{"formula": "NaPF6", "sg": "Fm-3m", "case": "+4.5% biaxial strain in the (001) plane, other dimensions held", "xc": "DFT (r2SCAN)", "remark": "doubtful", "strain energy Es [meV/atom]": 8.455}
{"formula": "Cd1 In2 Pt3", "sg": "P6/mmm", "xc": "DFT (r2SCAN)", "enthalpy of formation [eV atom⁻¹]": -0.53}
{"formula": "rock-salt NbC", "sg": "Fm-3m", "case": "+2% isotropic strain within the (001) plane", "xc": "MEAM (force field)", "mean atomic volume [Å3/atom]": 12.1, "measured": "unstrained NbC (Fm-3m): volume = 11.16 Å³/atom (diffraction)"}
{"formula": "Mo3 Ta1 Te8", "case": "free-standing 2D crystal", "xc": "PBEsol+SOC", "average DOS within approximately ±0.2 eV of the Fermi level [states/eV per atom]": 0.569}
{"formula": "MnP-type PtSi", "xc": "DFT (PBE)", "average DOS within approximately ±0.2 eV of the Fermi level [states/eV per atom]": 0.230}
{"formula": "Li1 Mg1 Pt3 Zn1", "sg": "P3m1", "xc": "DFT (r2SCAN)", "ρ [g/cm³]": 13.47, "cohesive energy per atom [eV atom⁻¹]": 4.34, "electronic DOS g(EF) [per eV per atom]": 0.133}
{"formula": "half-Heusler TiCoSb", "xc": "B3LYP", "calculated bandgap [eV]": 1.99}
{"formula": "C1 Ir1 Lu1", "sg": "P4_2/mmc", "xc": "rev-vdW-DF2", "mean atomic volume [Å3/atom]": 15.4}
{"formula": "Cd1 Ge1 P2", "sg": "P-4m2", "xc": "hybrid DFT (HSE06)", "calculated bandgap [eV]": 0.47, "measured": "Cd1 Ge1 P2 (I-42d): band gap = 1.8 eV"}
{"formula": "Co2 O5 Rb3", "sg": "Cm", "case": "double counting: fixed, kelvin: 600", "xc": "PBEsol+DMFT at 600 K with a fixed double counting, paramagnetic", "DMFT gap in the paramagnetic phase [eV]": 0.0, "largest dynamically screened local magnetic moment along a single axis in the paramagnetic phase (DMFT) [μ_B]": 2.3, "largest single-axis instantaneous local moment from dynamical mean-field theory [μ_B]": 2.59}
{"formula": "Na3 P1 S4", "sg": "P-42_1c", "case": "at a pressure of 3 GPa", "xc": "AM05", "calculated min. direct gap [eV]": 1.936, "measured": "Na3 P1 S4 (P-421c) at ambient pressure: band gap = 4.05 eV (powder, UV-vis diffuse reflectance)"}
{"formula": "Al3 Fe1 Zr2", "sg": "P6_3/mmc", "xc": "DFT (r2SCAN)", "ρ [g/cm³]": 5.20, "cohesive energy per atom [eV atom⁻¹]": 4.98, "electronic DOS g(EF) [per eV per atom]": 0.59}
{"formula": "O2 Se1", "sg": "Ama2", "xc": "the Bethe-Salpeter equation (on r2SCAN's bands)", "Eb^BSE (lowest singlet exciton) [eV]": 1.146, "splitting between the lowest singlet and the lowest bright exciton [meV]": 0.000, "energy difference ΔE between the first non-dark singlet state and the lowest singlet state [meV]": 0.000, "total oscillator strength of the lowest bright exciton [per nm³]": 3.60, "polarization-maximized oscillator strength of the lowest bright excitonic transition [per nm³]": 10.8, "exciton singlet–triplet splitting [meV]": 448.6}
{"formula": "Al1 Co1 Rh1 Ta1", "sg": "P4mm", "xc": "DFT (PBE)", "enthalpy of formation [eV atom⁻¹]": -0.58}
{"formula": "Bi5 Ti1 Y3", "sg": "P6_3/mcm", "xc": "a learned potential, quasi-harmonic to first order, on a structure that the potential relaxed and DFT didn't", "direction-averaged linear CTE at 300 K (MLIP) [10⁻⁶/K]": 14.9, "average Grüneisen parameter at 300 K from a machine-learning potential": 1.94, "thermal pressure coefficient αK_T at 300 K (MLIP) [MPa/K]": 2.95, "linear thermal expansion coefficient along the a axis at 300 K from a machine-learning potential [10⁻⁶/K]": 12.9, "b-axis CTE at 300 K (ML potential) [10⁻⁶/K]": 12.9, "αc (300 K, MLIP) [10⁻⁶/K]": 18.8}
{"formula": "vacancy-ordered double perovskite Cs2PtCl6", "xc": "PET-MAD-S 1.6 (machine-learned potential)", "mean atomic volume [Å3/atom]": 30.7, "measured": "volume = 29.41 Å³/atom (diffraction)"}
{"formula": "Hf1 Nd3 Sb5", "sg": "P6_3/mcm", "xc": "r2SCAN+rVV10", "enthalpy of formation [eV atom⁻¹]": -1.11}
{"formula": "zinc-blende ZnS", "case": "-1.5% [001] uniaxial strain", "xc": "TASK", "conduction-band effective mass [m_e]": 0.24, "measured": "unstrained ZnS (zincblende, F-43m): electron mass = 0.34 m_e (average mass at zone centre)"}
{"formula": "F4 O2 P2", "sg": "P2_1/m", "xc": "r2SCAN+rVV10", "magnetization M [Bohr magnetons per atom]": 0.00}
{"formula": "Br1 Ca3 H2 P1", "sg": "P4/mmm", "xc": "DFT (r2SCAN)", "enthalpy of formation [eV atom⁻¹]": -1.12}
{"formula": "Rb2P2S6", "sg": "Immm", "xc": "r2SCAN+rVV10", "effective hole mass mh* along the direction of largest mass [m_e]": 10.59, "vertical energy spacing from the valence band edge to the next band below [eV]": 0.26, "smallest vertical gap to the next band up among states near the conduction band edge [eV]": 0.69, "min[E_VB1(k) − E_VB2(k)] for the top two valence bands near the VBM [eV]": 0.14}
{"formula": "A15 Nb3Sn", "sg": "Pm-3n", "xc": "DFT (PBE)", "mean atomic volume [Å3/atom]": 18.8, "measured": "volume = 18.64 Å³/atom (diffraction)"}
{"formula": "ordered In0.75Ga0.25Sb", "sg": "P-43m", "xc": "WC", "enthalpy of formation [eV atom⁻¹]": -0.08}
{"formula": "rock-salt HfN", "xc": "DFT (PBE)", "average DOS within approximately ±0.4 eV of the Fermi level [states/eV per atom]": 0.303, "ħω_p (directional average) [eV]": 9.147, "orientation-averaged ρλ product [10⁻¹⁶ Ω m²]": 6.612, "measured": "HfN (Fm-3m): plasma energy = 7.3 eV (film, 295 K, Drude-Lorentz fit to published optical spectra)"}
{"formula": "O1 Pd1 Ti3", "sg": "Pm-3m", "xc": "DFT (PBE)", "ρ [g/cm³]": 6.39, "energy relative to competing phases [meV/atom]": 14, "cohesive energy per atom [eV atom⁻¹]": 5.84, "electronic DOS g(EF) [per eV per atom]": 1.02}
{"formula": "K1 O6 Os1 Sr1 Ti1", "sg": "F-43m", "xc": "DFT (r2SCAN)", "enthalpy of formation [eV atom⁻¹]": -2.46}
{"formula": "fluorite-type SrCl2", "sg": "Fm-3m", "xc": "DFT (PBEsol)", "B0 [GPa]": 38, "measured": "bulk modulus = 37.88 GPa (fluorite, single crystal, 300 K, adiabatic, resonance)"}
{"formula": "Cu1 P3 Si1 Sn1", "sg": "Cc", "xc": "a learned potential, on a structure that the potential relaxed and DFT didn't", "volume of the MLFF-optimized structure without DFT optimization [Å3/atom]": 19.84, "MLIP formation energy (MLIP-relaxed structure, no DFT relaxation) [eV atom⁻¹]": -0.163, "MLIP energy above competing phases (MLIP-relaxed structure, no DFT relaxation) [meV/atom]": 13}
{"formula": "LiBeSb", "sg": "P63mc", "xc": "DFT (r2SCAN)", "hydrogenic donor ionization energy ED [meV]": 28.26, "orbit radius of a donor electron in the hydrogenic model [Å]": 14.0, "static relative permittivity εr screening a point charge": 17.0}
{"formula": "Cr1 O4 Sb1", "sg": "Cmmm", "case": "start: r²SCAN", "xc": "G0W0 from r2SCAN", "r2SCAN+G0W0 band gap [eV]": 2.68, "G0W0/r2SCAN lowest spin-allowed direct bandgap [eV]": 2.79, "exchange splitting of the conduction band minimum from G0W0 on top of r2SCAN [eV]": 0.00, "exchange splitting of the valence band maximum from G₀W₀ on top of r²SCAN [eV]": 0.00}
{"formula": "Cr1 F6 K2 Mg1", "sg": "P4/mmm", "xc": "hybrid DFT (HSE06)", "enthalpy of formation [eV atom⁻¹]": -3.13}
{"formula": "F10 Ni3", "sg": "P-1", "xc": "r2SCAN+U", "mean atomic volume [Å3/atom]": 11.6}